Computed values

r²SCAN gives the La-Ni compound LaNi12 (space group I4/mmm) a magnetization M of 0.54 μ_B/atom. r²SCAN gives Ta3WNi4B4 (space group Pmm2) a magnetization M of 0.00 μ_B/atom. r²SCAN predicts that the uranium cobalt germanide UCoGe (space group P6_3/mmc) has a magnetization M of 0.34 μ_B/atom. In experiments on UCoGe (orthorhombic TiNiSi type, Pnma), the saturation moment per atom is 0.01967 μB (single crystal, 0 K, magnetization versus temperature). r²SCAN predicts that the Y-Mg-W-Rh compound Y3MgWRh4 (space group I4mm) has a magnetization M of 0.00 μ_B/atom. r²SCAN predicts that AlZn2AsS2 (space group P3m1) has a magnetization M of 0.00 μ_B/atom. r²SCAN gives the V-Ru-Ir compound V5Ru4Ir (space group P4/mmm) a magnetization M of 0.18 μ_B/atom. r²SCAN predicts that Hf4Cr4Si7 (space group I4/mmm) has a magnetization M of 0.00 μ_B/atom. r2SCAN+U predicts that the zinc iron aluminum oxide ZnFeAlO4 (space group Imma) has a magnetization M of 0.00 μ_B/atom. r2SCAN+U gives the barium chromium niobium oxide Ba3CrNb2O9 (space group P-3m1) a magnetization M of 0.13 μ_B/atom. r²SCAN predicts that Sr-åkermanite (MgSr2Si2O7) has a magnetization M of 0.00 μ_B/atom. HSE06 predicts that the Fe-Pd-Co-Pt compound FePd4CoPt3 (space group Cm) has a magnetization M of 0.93 μ_B/atom. r2SCAN+U predicts that the manganese gallium oxide MnGa4O8 (space group C2/m) has a magnetization M of 0.23 μ_B/atom. r2SCAN+U predicts that the barium niobium vanadium oxide BaNbV2O8 (space group P-3m1) has a magnetization M of 0.08 μ_B/atom. r²SCAN gives Eu6Mg7H26 (space group C2/m) a magnetization M of 1.08 μ_B/atom. r²SCAN predicts that Sc2Ir2B (space group Cmcm) has a magnetization M of 0.00 μ_B/atom. r²SCAN gives Nb2Co3Ga (space group P63/mmc) a magnetization M of 1.07 μ_B/atom. r2SCAN+rVV10 predicts that La2SiO5 (space group C2/c) has a magnetization M of 0.00 μ_B/atom. HSE06 gives the strontium copper chloride SrCuCl4 (space group I4/mcm) a magnetization M of 0.17 μ_B/atom. r2SCAN+U predicts that the actinium copper oxide Ac2CuO4 (space group I4/mmm) has a magnetization M of 0.00 μ_B/atom. r²SCAN gives the sodium iron aluminum hydride NaFeAlH6 (space group P312) a magnetization M of 0.00 μ_B/atom. r2SCAN+U predicts that BaFeRuO6 (space group P312) has a magnetization M of 0.00 μ_B/atom. r2SCAN+U predicts that the sodium vanadium fluoride Na5V3F14 (space group Cccm) has a magnetization M of 0.00 μ_B/atom. In the lab, Na5V3F14 (phase not stated) shows a saturation moment per atom of 0.0882 μB (powder, extrapolated to 0 K). r²SCAN predicts that the Co-Ni-Pt compound CoNi6Pt5 (space group Immm) has a magnetization M of 0.75 μ_B/atom. r²SCAN predicts that BaAgS2O8 (space group C2/m) has a magnetization M of 0.00 μ_B/atom.